crystal, space group, system, functional, remark, result, experimental value
yttrium zirconium nitride YZrN2, P4/mmm, -, HSE06, -, density of states within about 0.4 eV of the Fermi level 0.203 states/eV per atom, -
titanium tantalum nitride Ti5TaN6, C2/m, "neutral v_Ti (site 2 of 3), 36-atom cell", HSE06, -, density of states within about 0.4 eV of the Fermi level 0.301 states/eV per atom, -
plutonium ruthenium boride PuRuB4, Cmmm, -, HSE06, not the ground state, density of states within about 0.4 eV of the Fermi level 0.119 states/eV per atom; spin polarisation near the Fermi level 23.85 %; largest spin moment on one atom 4.406 μB, -
Ir4CuAuZn6 intermetallic, C2/m, Immm order, PBEsol, -, density of states within about 0.4 eV of the Fermi level 0.268 states/eV per atom; energy relative to the C2/m order -3.120 meV/atom, -
tantalum gallium carbide Ta2GaC, R3m, -, vdW-DF3-opt1, -, density of states within about 0.4 eV of the Fermi level 0.320 states/eV per atom, -
Ti2Nb2CN3, P4/mmm, "neutral Nb_Ti (next to 6 N), 32-atom cell", optB88-vdW, -, density of states within about 0.4 eV of the Fermi level 0.447 states/eV per atom, -
CuGaAl intermetallic, P4/nmm, -, PBEsol, -, density of states within about 0.4 eV of the Fermi level 0.282 states/eV per atom, -
NpGa3, P4/mmm, -, optB86b-vdW, not the ground state, density of states within about 0.4 eV of the Fermi level 1.657 states/eV per atom; largest spin moment on one atom 3.467 μB, "NpGa3 (Pm-3m): ordered moment = 1.56 μB (polycrystal, for Np, 237Np Mössbauer hyperfine field)"
NbNi2 intermetallic, Fmmm, -, rVV10, -, density of states within about 0.4 eV of the Fermi level 0.631 states/eV per atom, -
HfNiAl intermetallic, P-62m, "neutral v_Ni (6-fold site), 27-atom cell", PBEsol, -, density of states within about 0.4 eV of the Fermi level 0.528 states/eV per atom, -
zirconium titanium arsenide ZrTiAs2, P63mc, -, HSE06, -, density of states within about 0.4 eV of the Fermi level 0.333 states/eV per atom, -
magnesium titanium indium carbide MgTi4InC2, P-6m2, -, AM05, -, density of states within about 0.4 eV of the Fermi level 0.600 states/eV per atom, -
PtAuAl intermetallic, Cmmm, 1 + 1 superlattice, r²SCAN, -, density of states within about 0.4 eV of the Fermi level 0.305 states/eV per atom; shear modulus (Hill average) 25.31 GPa; Young's modulus (Hill average) 72.18 GPa; Poisson's ratio (Hill average) 0.426; longitudinal speed of sound in a polycrystal 3.627 km/s; transverse speed of sound in a polycrystal 1.304 km/s, -
barium strontium iridium oxide BaSrIrO4, Cmmm, -, vdW-DF-C09, "doubtful: the cells may be in different spin or electronic states, so their differences needn't come from the stated change", density of states within about 0.4 eV of the Fermi level 0.474 states/eV per atom, -
dysprosium platinum antimonide DyPtSb, I-4m2, -, PBEsol, -, density of states within about 0.4 eV of the Fermi level 1.769 states/eV per atom; largest spin moment on one atom 4.713 μB, -
Ta3NbRu2 intermetallic, C2/m, -, HISS, -, density of states within about 0.4 eV of the Fermi level 0.512 states/eV per atom, -
ZrNbMoIr intermetallic, F-43m, "neutral v_Mo, 32-atom cell", HSE06, -, density of states within about 0.4 eV of the Fermi level 0.303 states/eV per atom, -
CaMg2InO, P4/mmm, -, PBEsol, -, density of states within about 0.4 eV of the Fermi level 0.323 states/eV per atom, -
Sr3CaAl8 intermetallic, P3m1, "La_Sr (next to 12 Al and 4 Sr), 1 in 9", PBEsol, -, density of states within about 0.4 eV of the Fermi level 0.498 states/eV per atom, -
In4SeS, P-3m1, -, optPBE-vdW, -, density of states within about 0.4 eV of the Fermi level 0.288 states/eV per atom, -
zirconium titanium nitride Zr5Ti2N7, I4/mmm, -, LDA, -, density of states within about 0.4 eV of the Fermi level 0.374 states/eV per atom, -
vanadium platinum telluride VPt3Te8, P-3m1, "Bi_Pt (site 2 of 2), 1 in 9", rVV10, -, density of states within about 0.4 eV of the Fermi level 0.546 states/eV per atom; spin polarisation near the Fermi level 38.45 %; net spin moment of the cell 4.904 μB; largest spin moment on one atom 1.882 μB, -
tungsten titanium carbide WTiC2, Pmm2, "neutral v_W, 32-atom cell", r²SCAN, -, density of states within about 0.4 eV of the Fermi level 0.577 states/eV per atom, -
BaCaMn2O5, P4/mmm, -, r²SCAN, not the ground state, density of states within about 0.4 eV of the Fermi level 0.172 states/eV per atom; spin polarisation near the Fermi level 99.40 %; largest spin moment on one atom 3.455 μB, -
CaAgZn4 intermetallic, F-43m, "neutral v_Zn, 24-atom cell", r²SCAN-L, doubtful, density of states within about 0.4 eV of the Fermi level 0.350 states/eV per atom, -
B2 rhodium aluminide, -, -, AM05, -, density of states within about 0.4 eV of the Fermi level 0.347 states/eV per atom, -
C15 ZrFe2, Fd-3m, "neutral Zr-on-Fe antisite, 24-atom cell", PBEsol, -, density of states within about 0.4 eV of the Fermi level 1.040 states/eV per atom; spin polarisation near the Fermi level -14.57 %; net spin moment of the cell 19.04 μB; largest spin moment on one atom 1.580 μB, -
Sb4Al4NAs7, R3m, -, r²SCAN, -, density of states within about 0.4 eV of the Fermi level 0.327 states/eV per atom, -
MnCo2Al intermetallic, Fm-3m, "Ga_Mn, 1 in 8", PBEsol, -, density of states within about 0.4 eV of the Fermi level 0.689 states/eV per atom; spin polarisation near the Fermi level 62.18 %; net spin moment of the cell 28.11 μB; largest spin moment on one atom 2.683 μB, -
Ta4Rh3 intermetallic, P6/mmm, "neutral v_Ta (15-fold site), 28-atom cell", r²SCAN, -, density of states within about 0.4 eV of the Fermi level 0.684 states/eV per atom, -
Mn2ZrCSi, Cmcm, "Ti substituting for Mn, 1 in 12", r²SCAN, -, density of states within about 0.4 eV of the Fermi level 0.510 states/eV per atom; spin polarisation near the Fermi level -1.86 %; net spin moment of the cell 14.72 μB; largest spin moment on one atom 1.819 μB, -
Si2GeC, C2/m, -, LDA, -, density of states within about 0.4 eV of the Fermi level 0.133 states/eV per atom; highest zone-centre vibration of the computed cell 746.7 cm⁻¹, -